{"formula": "orthorhombic Ba₃Pt₄In₄", "sg": "Immm", "case": "(011) surface, terminated by Ba over In and Pt", "xc": "r2SCAN meta-GGA", "outer atoms move out from slab middle (Ba) [Å]": 0.05}
{"formula": "hexagonal RhBr₃", "sg": "P6₃/mcm", "case": "(101̄0) surface", "xc": "r2SCAN+U+rVV10", "surface ionization energy [eV]": 6.28}
{"formula": "orthorhombic Mg₃Cr₂O₇", "sg": "Cmc2₁", "xc": "Boltzmann equation in r2SCAN+U", "share of the lattice thermal conductivity that is tunnelling between modes at 300 K by the Boltzmann equation in r2SCAN+U [%]": 17.57, "mean width of the phonons, as a share of their frequency, at 300 K by the Boltzmann equation in r2SCAN+U [%]": 2.20}
{"formula": "tetragonal FeIr₄", "sg": "I4/m", "xc": "r2SCAN meta-GGA", "sizes of spin moments (with spin-orbit coupling, Fe) [μB]": 3.17}
{"formula": "tetragonal ordered AlP₀.₅As₀.₅", "sg": "P4̄m2", "case": "+2.4% uniaxial strain along [001]", "xc": "GLLB-SC", "calculated smallest direct gap [eV]": 2.497}
{"formula": "rhombohedral Ti₈Ta₆Al", "sg": "R3̄", "case": "(0001) surface, 11.2 Å film", "xc": "SG4", "remark": "doubtful: it includes the strain energy of another functional's geometry", "surface energy [J/m²]": 2.19}
{"formula": "monoclinic AuInI₄", "sg": "P2₁/m", "xc": "r2SCAN+rVV10", "shear modulus [GPa]": 5, "Young's modulus [GPa]": 12}
{"formula": "NbFe6Al6", "sg": "Immm", "xc": "r2SCAN meta-GGA", "mean Bader charge (Nb) [e]": 0.70, "mean Bader charge (Fe) [e]": -1.35, "mean Bader charge (Al) [e]": 1.23}
{"formula": "wurtzite AlN", "sg": "P63mc", "case": "Ca on Al's site next to Ga on Al's site", "xc": "r2SCAN meta-GGA", "binding energy (positive if they attract) (Ca_Al(+1) + Ga_Al(0) → Ca_Al–Ga_Al(+1)) [eV]": 0.02, "binding energy (positive if they attract) (Ca_Al(0) + Ga_Al(0) → Ca_Al–Ga_Al(0)) [eV]": 0.02, "binding energy (positive if they attract) (Ca_Al(-1) + Ga_Al(0) → Ca_Al–Ga_Al(-1)) [eV]": -0.04}
{"formula": "trigonal Ir₂Cu", "sg": "P3̄m1", "case": "Mössbauer signal from 193Ir nuclei", "xc": "r2SCAN meta-GGA", "isomer shift against Ir metal (Ir) [mm/s]": 0.18}
{"formula": "Li3N", "sg": "Pm-3m", "xc": "BEEF-vdW", "volume [Å³ per atom]": 14.5, "measured": "Li3N (P6/mmm): volume = 11.36 Å³/atom (diffraction)"}
{"formula": "monoclinic HfZr₂S₄Se₂", "sg": "Cm", "xc": "DFT-LDA", "energy of mixing from Hf3S4Se2 and Zr3S4Se2 in the P31m structure [meV/atom]": 0.292}
{"formula": "orthorhombic Ga₃AlPAs₃", "sg": "Pmm2", "case": "+3% uniaxial strain along [100]", "xc": "DFT (PBEsol)", "volume [Å³ per atom]": 22.4}
{"formula": "triclinic Cu₂Fe₂WS₅", "sg": "P1̄", "xc": "r2SCAN+rVV10", "largest atomic moment [μB]": 3.06, "magnetisation [T]": 0.00, "size of the spin polarisation at Fermi level [%]": 0.00, "lead of parallel spins over the best other order [meV per magnetic atom]": -103}
{"formula": "triclinic WSb₂O₆", "sg": "P1̄", "case": "Sb-on-W antisite defect, site 2i at 0.27 0.77 -0.0", "xc": "HSE06 hybrid DFT", "remark": "further charges may be stable", "transition level above valence band (0/-1) [eV]": 0.37, "transition level below conduction band (0/-1) [eV]": 2.07}
{"formula": "rock-salt EuTe", "sg": "Fm3̄m", "xc": "DFT (PBEsol)", "longitudinal speed of sound [km/s]": 3.23, "transverse speed of sound [km/s]": 1.93, "Debye temperature [K]": 191, "measured": "Debye temperature = 140 K (calorimetric, specific heat)"}